We ran r²SCAN on monoclinic AgInMo$_{2}$O$_{8}$ [C2] and found that its avg. Bader vol. (Ag) is 18.0 Å3, its avg. Bader vol. (In) is 11.7 Å3, its avg. Bader vol. (Mo) is 9.5 Å3 and its avg. Bader vol. (O) is 13.5 Å3. When rhombohedral AgCSc$_{2}$ [R$\bar{3}$m] is calculated with r²SCAN, the Sc 3d PDOS at E$_{F}$ (states/eV/Sc atom) is 0.46, the Ag 4d PDOS at E$_{F}$ (states/eV/Ag atom) is 0.044 and the C 2p PDOS at E$_{F}$ (states/eV/C atom) is 0.11. When a zinc vacancy ($\mathrm{V_{Zn}}$) in hexagonal GaLa$_{3}$Se$_{7}$Zn [P6$_{3}$] is calculated with r²SCAN+rVV10 with HSE06 band edges, the no. of unpaired electrons for defect charge +2 is 0.00, the no. of unpaired electrons for defect charge +1 is 1, the no. of unpaired electrons for defect charge 0 is 0.00, the no. of unpaired electrons for defect charge -1 is 1 and the no. of unpaired electrons for defect charge -2 is 0.00. When Mg2C3 [Pnnm] (-2% biaxial strain in the (001) plane) is calculated with HSE06+BSE, the binding energy E$_{b}$ of the lowest-energy direct exciton is 0.713 eV, the lowest bright exciton energy is 3.050 eV and the n at 589 nm including e–h interaction is 2.605. When orthorhombic Ag$_{3}$La$_{2}$Pt [Pmm2] is calculated with r²SCAN, the volume-normalised absorption cross-section of a small spherical particle in water over 400–700 nm is 25 μm²/μm³ and the volume-normalised absorption cross-section of a small spherical particle in water over 700–1350 nm is 5.9 μm²/μm³. When Bi2Te3-type In$_{2}$Te$_{3}$ (-2.4% uniaxial strain parallel to [0001]) is calculated with LDA, the calculated band-gap energy is 0.00 eV. When unstrained In2Te3 (α, F-43m) is measured, the band gap is 1.1 eV (298 K). When Pm-3n Nb3Te(100) on I4/mcm Ba3TiS5(001) is calculated with r²SCAN+rVV10, the d$_{min}$ (film–substrate) is 2.51 Å and the potential step due to the interface dipole is 0.431 eV. We ran HSE06 on a neutral aluminum vacancy ($\mathrm{V_{Al}}$) (next to 2 As and 2 P) in monoclinic Al$_{3}$As$_{3}$In$_{2}$P$_{2}$ [Cm] (30-atom supercell, referenced to the pure elements) (remark: doubtful: it includes the strain energy of another functional's geometry) and found that its formation energy E$_{f}$ is 5.47 eV. When Ge–Sb–Se glass (16 at.% Ge, 16 at.% Sb and 68 at.% Se) is calculated with r²SCAN+rVV10 (remark: a learned potential made the glass), the vibrational specific heat (harmonic, T = 500 K) is 0.289 kJ/(kg K) and the vibrational specific heat (harmonic, T = 600 K) is 0.290 kJ/(kg K). When monoclinic HfTa$_{2}$W$_{8}$ [C2/m] (-0.75% uniaxial strain parallel to [001]) is calculated with HSE06, the density of states N(E) averaged over approximately E$_{F}$ ± 0.4 eV is 0.431 states/eV per atom, the strain energy per atom is 0.887 meV atom⁻¹ and the uniaxial stress σ (positive in tension) is -2.211 GPa. We ran r²SCAN on P2Se2O9 [Cc] and found that its E_above_hull is 36 meV atom⁻¹, its cohesive energy of the solid is 4.31 eV/atom and its mass per unit volume is 3.89 g/cm3. We ran PBEsol on tetragonal Co$_{6}$CrY [P4/mmm] (remark: doubtful) and found that its mass per unit volume is 8.631 g/cm3, its average nearest-neighbor distance ⟨d$_{NN}$⟩ is 2.436 Å, its cell parameter a is 3.643 Å, its length of lattice vector c is 7.170 Å and its mean bond length between the Co site and its 12 nearest neighbours is 2.566 Å. When CsKCuCl4 [P21/m] is calculated with r²SCAN+U+rVV10, the absolute value of the nuclear quadrupole coupling constant of potassium is 2.06 MHz, the position of the highest-frequency peak in the potassium NQR spectrum is 1.03 MHz, the Cu-site V$_{zz}$ is -18.1 ×10²¹ V/m², the quadrupole asymmetry parameter for copper is 0.14, the absolute value of the nuclear quadrupole coupling constant of copper is 96.2 MHz and the position of the highest-frequency peak in the copper NQR spectrum is 48.3 MHz. We ran r²SCAN on Sc5MgAl3 [P63/mcm] and found that its B$_{0}$ is 71 GPa. When Cm InGa3N4(010) [wurtzite (11-20)] on Fddd Ag2SO4(001) is calculated with r²SCAN+rVV10 with HSE06 band edges, the valence band offset ΔE$_{v}$ (positive if lower in the substrate) is 1.00 eV and the conduction band offset ΔE$_{c}$ (positive if lower in the substrate) is 0.02 eV. We ran r²SCAN+SOC on MgAu2ZnGa [P3m1] and found that its density of states N(E) averaged over approximately E$_{F}$ ± 0.2 eV is 0.227 states/eV per atom. We ran r²SCAN on AgPd4O8 [R-3m] and found that its shortest Pd–O distance is 2.01 Å and its shortest Ag–O distance is 2.44 Å. When InS [R-3m] is calculated with HSE06+D3, the calculated band-gap energy is 1.62 eV. Measurements on InS (Pnnm) find a band gap of 1.9 eV (single crystal, 300 K, optical measurements). When orthorhombic MgSe$_{4}$TeZn$_{4}$ [Imm2] is calculated with PBEsol (remark: doubtful), the ε(0) is 10.1. When orthorhombic Ni$_{2}$W [Cmcm] (-1% (001) biaxial strain) is calculated with PBEsol, the density of states N(E) averaged over approximately E$_{F}$ ± 0.2 eV is 0.735 states/eV per atom, the strain energy per atom is 4.447 meV atom⁻¹ and the direction-averaged in-plane stress σ$_{ip}$ (positive for tension) is -5.827 GPa. When tetragonal BiNa$_{2}$SbSe$_{4}$ [I$\bar{4}$m2] is calculated with HSE06, the calculated E$_{g}$^dir is 0.42 eV and the calculated band gap with SOC is 0.00 eV. We ran r²SCAN on orthorhombic BFe$_{3}$ [Cmcm] and found that its C11 is 299 GPa, its C12 is 150 GPa, its C13 is 166 GPa, its C22 is 305 GPa, its C23 is 169 GPa and its C33 is 354 GPa. We ran r²SCAN on orthorhombic MnSiTb [Pnma] and found that its formation energy per atom is -0.66 eV/atom. We ran r²SCAN on GdPt2In [P63/mmc] and found that its 5s orbital population per In atom (occupied states) is 1.2, its centre of gravity of the occupied In 5s states with respect to the Fermi energy is -6.25 eV, its 5p orbital population per In atom (occupied states) is 2.1 and its centre of gravity of the occupied In 5p states with respect to the Fermi energy is -3.47 eV. When interstitial fluorine next to interstitial fluorine ($\mathrm{F_{i}}$–$\mathrm{F_{i}}$) in bixbyite In$_{2}$O$_{3}$ is calculated with r²SCAN (remark: F_i–F_i(0) can rearrange into a lower defect; F_i–F_i can rearrange into a lower defect; F_i can rearrange into a lower defect), the E$_{b}$ for $\mathrm{F_{i}}^{0}$ + $\mathrm{F_{i}}^{0}$ ⇌ ($\mathrm{F_{i}}$-$\mathrm{F_{i}}$)$^{0}$ (> 0 is attractive) is 0.11 eV. When Na2AgP [Cmcm] is calculated with r²SCAN+rVV10, the ε(0) is 16.2. When monoclinic Ag$_{2}$GeHgS$_{3}$Te(1 1 0) surface [Cm] (terminated by a half layer of Hg, with S beneath, from the bulk band edges) is calculated with r²SCAN+rVV10, the surface EA is 5.07 eV. When monoclinic AgSrTe$_{3}$Y [P2$_{1}$/m] is calculated with r²SCAN+rVV10, the E_above_hull is 0.0 meV atom⁻¹, the cohesive energy of the solid is 4.26 eV/atom, the mass per unit volume is 5.89 g/cm3 and the formation energy with SOC is -1.420 eV/atom. We ran r²SCAN on orthorhombic Ag$_{10}$CaY [Pmmm] and found that its Ca 3d PDOS at E$_{F}$ (states/eV/Ca atom) is 0.54, its Y 4d PDOS at E$_{F}$ (states/eV/Y atom) is 1.52 and its Ag 4d PDOS at E$_{F}$ (states/eV/Ag atom) is 0.061. We ran GFN1-xTB (tight binding) on orthorhombic AsIn$_{3}$P$_{2}$ [Pmn2$_{1}$] and found that its V/N is 27.0 Å^3/atom. When monoclinic H$_{4}$Rb$_{2}$Sn [P2$_{1}$/m] is calculated with r²SCAN, the Sn-site V$_{zz}$ is -23.5 ×10²¹ V/m² and the quadrupole asymmetry parameter for tin is 0.10. When monoclinic O$_{6}$SnSr$_{2}$Zr [P2$_{1}$/c] is calculated with r²SCAN, the V/N is 13.6 Å^3/atom.